First-principles data

When tetragonal IrNi2Zr in P4/mmm is calculated with r2SCAN meta-GGA, the mean Bader effective charge QB of Zr is 1.70 e, the mean Bader effective charge QB of Ni is -0.27 e and the mean Bader effective charge QB of Ir is -1.15 e.
When the neutral oxygen interstitial in tetragonal InMg8 in I4/mmm (supercell of 27 atoms, under magnesium-rich conditions) is calculated with MACE-MPA-0 (machine-learned potential), the formation enthalpy is -4.47 eV.
When trigonal Ir2SrO6 in P-31m is calculated with HSE06 hybrid DFT, the calculated energy band gap is 0.00 eV.
We ran optB88-vdW on tetragonal TaP in I41md (remark: without LO-TO splitting) and found that its highest Γ-point phonon frequency is 403 cm-1. In the lab, it shows a highest zone-centre phonon of 410.9 cm⁻¹ (non-centrosymmetric body-centred tetragonal (NbAs type), single crystal, 300 K, polarized micro-Raman).
We ran r2SCAN and HSE06 on Mg2Cr3VS8 in R-3m and found that its static εr is 10.4.
When the IrSn2–α-Ga2O3 (0001) interface is calculated with r2SCAN meta-GGA, the interface energy is 1.31 J m⁻².
We ran r2SCAN+rVV10 on monoclinic Sn5K2Cl12 in C2/m and found that its atomic volume is 28.9 Å^3/atom.
When tetragonal Bi4Pd3RhBa2 in P-4m2 is calculated with r2SCAN+rVV10, the imaginary part of the dielectric constant due to interband transitions at 3 eV is 8.2 and the imaginary part of the dielectric constant due to interband transitions at 5 eV is 8.1.
We ran r2SCAN+rVV10 on triclinic YPSe2S2 in P-1 and found that its Y-projected mean phonon frequency is 139 cm-1, its P-projected mean phonon frequency is 393 cm-1, its Se-projected mean phonon frequency is 143 cm-1 and its S-projected mean phonon frequency is 244 cm-1.
We ran r2SCAN meta-GGA on tetragonal RhNi6Mn in P4/mmm and found that its magnetic moment is 1.18 μB per atom.
When monoclinic YGeSbTe4 in Cm is calculated with r2SCAN+rVV10, the BTE-calculated LTC along the a axis at room temperature using r2SCAN is 1.47 W/(m·K), the κph(300 K) parallel to b from the Peierls–Boltzmann equation at the r²SCAN level is 2.59 W/(m·K), the lattice thermal conductivity along the c axis at room temperature (BTE, r2SCAN) is 0.91 W/(m·K), the Λ50 at room temperature (phonon BTE, r2SCAN) is 28.0 nm, the isotopically pure average lattice thermal conductivity at room temperature (r2SCAN, BTE) is 1.70 W/(m·K) and the 4ph scattering rate Γ_4ph normalised by the total rate for heat-carrying modes at room temperature (BTE with r2SCAN force constants) is 7.0 %.
When RbGaO2 in I-42d is calculated with r2SCAN meta-GGA, the electron effective mass m* is 0.38 m_e.
We ran HSE06 hybrid DFT on a substitutional lead impurity at the tin site in tetragonal SnGa3Pt4Sr2 in P-4m2 (1 in every 4 substituted) and found that its ΔE_sub is 0.81 eV.
We ran r2SCAN meta-GGA on orthorhombic Ga4IrMg in Pmma and found that its Re εr at 633 nm wavelength is 13 and its absorptive part ε2 of the complex permittivity for 633 nm light is 30.
When n-type conduction in 4H-ZnSe in P63mc is calculated with r2SCAN + spin-orbit coupling, the maximum PF/τ at room temperature is 1.4 ×10¹⁰ W/(m K² s), the maximum PF/τ at 600 K is 3.9 ×10¹⁰ W/(m K² s) and the maximum PF/τ at 900 K is 7.0 ×10¹⁰ W/(m K² s).
When orthorhombic ZnBi2B2O7 in Pba2 is calculated with r2SCAN meta-GGA, the highest linear electro-optical (Pockels) coefficient is 1.75 pm/V, the max. electro-optic FOM (n³r) is 15.7 pm/V and the highest n³r normalized by the relative permittivity in the field direction is 0.96 pm/V.
When a substitutional potassium impurity at the barium site in cubic SnBaO3 in Pm-3m (at the allowed chemical potentials that minimize its formation energy) is calculated with r2SCAN with HSE06 band edges (remark: further charges may be stable), the formation energy (charge +1, Fermi level at VBM) is 2.25 eV, the formation energy (charge 0, Fermi level at VBM) is 1.66 eV and the formation energy (charge -1, Fermi level at VBM) is 2.17 eV.
When tetragonal MgSr4 in I4/m is calculated with r2SCAN meta-GGA, the minimum Sr–Mg interatomic distance is 3.66 angstrom.
When hexagonal CaOHBr in P63mc is calculated with r2SCAN meta-GGA, the hole effective mass in the ab plane is 1.6 m_e and the c-axis hole mass mh,c is 6.3 m_e.
We ran r2SCAN+rVV10 on monoclinic C16H12O3 in P21 and found that its minimum C–H interatomic distance is 1.08 angstrom, its minimum C–O interatomic distance is 1.23 angstrom and its first-neighbor distance r(C–C) is 1.38 angstrom.
When a substitutional fluorine impurity at the selenium site in orthorhombic AuLaBaTeSe2 in Cmcm is calculated with r2SCAN+rVV10 with HSE06 band edges, the (1+/1-) charge transition level above the VBM is 1.02 eV and the (1+/1-) charge transition level below the CBM is 0.74 eV.
When a film of Tl (0001) on Si-terminated CoSi (111) is calculated with r2SCAN+rVV10, the work of separation (WoS) is 1.72 J m⁻², the adhesion work (no more than twice the surface energy of the metal) is 0.94 J m⁻², the Young's contact angle is 0 deg and the film–substrate separation is 1.79 angstrom.
When Sc segregated on the Ti site at the C49-TiSi2(021)/Si(110) contact interface (1.19×10¹⁴ cm⁻²) is calculated with r2SCAN meta-GGA (remark: the contact is strongly strained; an idealized interface; this method failed its lab check), the energy of the interstitial configuration in the interior of silicon, measured from the primary interface site is 3.87 eV, the energy difference between the impurity replacing titanium in the third atomic layer of C49-TiSi2 and the impurity at the main interface site is 0.00 eV and the E_bulk − E_interface for a substitutional dopant on the Ti site of C49-TiSi2, with E_interface taken at the main interface site is 0.82 eV.
We ran r2SCAN meta-GGA on hexagonal PtTc3 in P63/mmc and found that its optical reflectivity R at 450 nm is 69 %, its optical reflectivity R at 550 nm is 63 %, its optical reflectivity R at 633 nm is 63 % and its optical reflectivity R at 650 nm is 62 %.